First-principles data

orthorhombic Hf3O3N2 in No. 63 / r2SCAN meta-GGA / band-gap shift per unit pressure 6.6 meV/GPa / theoretical band gap volume deformation potential -1.28 eV / theoretical slope of the minimum direct gap vs. ln(V/V0) -1.41 eV / bulk modulus under hydrostatic loading 194 GPa
tetragonal SrIr4In2Ge4 in No. 121 / r2SCAN meta-GGA / band-gap shift per unit pressure 5.8 meV/GPa / theoretical band gap volume deformation potential -0.84 eV / theoretical slope of the minimum direct gap vs. ln(V/V0) -0.75 eV / bulk modulus under hydrostatic loading 145 GPa
hexagonal Cs2Ni3S4 in No. 194 / r2SCAN+rVV10 / band-gap shift per unit pressure -8.5 meV/GPa / theoretical band gap volume deformation potential 0.24 eV / theoretical slope of the minimum direct gap vs. ln(V/V0) -0.02 eV / bulk modulus under hydrostatic loading 28.4 GPa
orthorhombic BaCa2RhO5 in No. 71 / r2SCAN meta-GGA / band-gap shift per unit pressure -3.8 meV/GPa / theoretical band gap volume deformation potential 0.49 eV / theoretical slope of the minimum direct gap vs. ln(V/V0) -0.15 eV / volume dependence of the magnetic moment, ∂ln m/∂ln V 0.88 / bulk modulus under hydrostatic loading 130 GPa
trigonal InCrSnF6 in No. 156 / r2SCAN+U+rVV10 / band-gap shift per unit pressure -184 meV/GPa / theoretical band gap volume deformation potential 3.50 eV / theoretical slope of the minimum direct gap vs. ln(V/V0) 3.50 eV / volume dependence of the magnetic moment, ∂ln m/∂ln V -0.01 / bulk modulus under hydrostatic loading 19.0 GPa
orthorhombic BaFe2O4 in No. 36 / r2SCAN+U / band-gap shift per unit pressure -10.3 meV/GPa / theoretical band gap volume deformation potential 0.74 eV / theoretical slope of the minimum direct gap vs. ln(V/V0) 0.98 eV / volume dependence of the magnetic moment, ∂ln m/∂ln V 0.08 / bulk modulus under hydrostatic loading 71.5 GPa
AgGaO2 in Pna21 / r2SCAN meta-GGA / band-gap shift per unit pressure 1.0 meV/GPa / theoretical band gap volume deformation potential -0.11 eV / bulk modulus under hydrostatic loading 110 GPa; vs experimental value: AgGaO2 (delafossite, R-3m): bulk modulus 172 GPa (powder, high-pressure X-ray diffraction)
trigonal ZnS2O6Cl2 in No. 147 / r2SCAN+rVV10 / band-gap shift per unit pressure 89.3 meV/GPa / theoretical band gap volume deformation potential -1.11 eV / bulk modulus under hydrostatic loading 12.4 GPa
orthorhombic In2WO6 in No. 19 / r2SCAN meta-GGA / band-gap shift per unit pressure 17.9 meV/GPa / theoretical band gap volume deformation potential -2.95 eV / theoretical slope of the minimum direct gap vs. ln(V/V0) -2.95 eV / bulk modulus under hydrostatic loading 165 GPa
monoclinic RbNb(AsO4)2 in No. 12 / r2SCAN meta-GGA / band-gap shift per unit pressure -82.4 meV/GPa / theoretical band gap volume deformation potential 1.62 eV / theoretical slope of the minimum direct gap vs. ln(V/V0) 1.48 eV / bulk modulus under hydrostatic loading 19.7 GPa
trigonal LiGaSnF6 in No. 149 / r2SCAN meta-GGA / band-gap shift per unit pressure -51.3 meV/GPa / theoretical band gap volume deformation potential 3.37 eV / theoretical slope of the minimum direct gap vs. ln(V/V0) 1.13 eV / bulk modulus under hydrostatic loading 65.7 GPa
rhombohedral Rb2Zr3OF12 in No. 166 / r2SCAN meta-GGA / band-gap shift per unit pressure 46.7 meV/GPa / theoretical band gap volume deformation potential -2.67 eV / theoretical slope of the minimum direct gap vs. ln(V/V0) -2.68 eV / bulk modulus under hydrostatic loading 57.2 GPa
orthorhombic SrZnSnSe4 in No. 40 / r2SCAN+rVV10 / band-gap shift per unit pressure 4.0 meV/GPa / theoretical band gap volume deformation potential -0.15 eV / theoretical slope of the minimum direct gap vs. ln(V/V0) -1.43 eV / bulk modulus under hydrostatic loading 36.3 GPa
rhombohedral Li4SrP2 in No. 166 / r2SCAN meta-GGA / band-gap shift per unit pressure -17.3 meV/GPa / theoretical band gap volume deformation potential 0.76 eV / theoretical slope of the minimum direct gap vs. ln(V/V0) -1.26 eV / bulk modulus under hydrostatic loading 44.1 GPa
orthorhombic NaPtAlO4 in No. 74 / r2SCAN meta-GGA / band-gap shift per unit pressure 25.2 meV/GPa / theoretical band gap volume deformation potential -3.75 eV / theoretical slope of the minimum direct gap vs. ln(V/V0) -3.59 eV / bulk modulus under hydrostatic loading 149 GPa
SrAlSiH in P3m1 / r2SCAN meta-GGA / band-gap shift per unit pressure -23.7 meV/GPa / theoretical band gap volume deformation potential 1.23 eV / theoretical slope of the minimum direct gap vs. ln(V/V0) -0.85 eV / bulk modulus under hydrostatic loading 51.8 GPa